- Al1 In1 P1 Sb1 [P3m1], same cell size and shape as GaAlPSb: MACE-MPA-0 (machine-learned potential) (remark: without LO-TO splitting) top optical phonon 411 cm⁻¹
- TiOF [P4/mmm]: r2SCAN+rVV10 least plasma energy over polarisations 1.63 eV, share of sunlight that a flat surface absorbs 29 %, plasmonic quality −ε1/ε2 at 633 nm 5.69, reflectance at 633 nm 62 %, contrast of the reflectance between polarisations at 633 nm 80 points
- perovskite CsCaH3 [Pm-3m]: r2SCAN net moment 0.00 μB per atom
- Ba2 Cl6 Pb1 [P-62m]: r2SCAN+rVV10 calculated band gap 4.37 eV
- α-uranium(VI) oxide [P-3m1]: r2SCAN energy of formation -3.17 eV per atom [experiment: UO3 (γ): formation enthalpy -1223.8 kJ/mol (298.15 K)]
- C₃H₇O₃Br [P1]: r2SCAN net moment 0.00 μB per atom
- Ag2 Ba1 S2 [P-3m1]: optB86b-vdW volume 23.6 Å³ per atom [experiment: volume 23.97 Å³/atom (diffraction)]
- Ag1 Al5 Mo1 W1 [P4/mmm]: PET-OMat-S (machine-learned potential) lowest optical phonon at the zone centre (negative if imaginary) 73.43 cm⁻¹
- CmSbBr₆ [R3]: r2SCAN+rVV10 density 5.07 g/cm³, energy above competing phases 36 meV/atom, cohesive energy 3.30 eV/atom
- Nb1 W1 [Pm-3m], periodic 1/1 multilayer: PBE volume 17.1 Å³ per atom
- rhombohedral potassium niobate: PBEsol lattice constant a 5.656 Å, lattice constant c 6.945 Å, density 4.659 g/cm³, mean distance to the nearest neighbour 2.073 Å, shortest distance from Nb to its first shell of neighbours 1.902 Å, longest distance from Nb to its first shell of neighbours 2.110 Å [experiment: KNbO3 (Amm2): density 4.59 g/cm³ (298 K)]
- CeMgPt [P-62m]: r2SCAN largest atomic moment 1.01 μB, magnetisation 0.21 T, size of the spin polarisation at Fermi level 40 %
- K6Au2SiO4 [F-43m]: r2SCAN+rVV10 density 3.74 g/cm³, energy above competing phases 263 meV/atom, cohesive energy 3.64 eV/atom
- Al1 As1 B2 P2 [I-4m2], under uniaxial strain of +1% in the [001] direction: LDA volume 14.7 Å³ per atom
- InGa2Se2S [P1]: r2SCAN electronic permittivity by r2SCAN 6.66
- Ga1 In1 Se2, neutral vacancy on the Se sublattice (next to 3 Ga) in a sheet, 48-atom host supercell: PBEsol height between the outermost atoms 3.693 Å, mean outward shift of the defect site's first shell of neighbours -0.174 Å, largest shift of a host atom 0.407 Å